CaLaAlGeN4 [P21] / r2SCAN+U ΔSCF, scaled to measurement / estimated lowest 4f→5d absorption energy of Ce³⁺ 2.44 eV
Sr$_3$Nb$_2$O$_8$ [R$\bar{3}$m] / PBEsol ΔSCF, scaled to measurement (remark: in a strongly distorted host) / estimated lowest 4f→5d absorption energy of Ce³⁺ 3.42 eV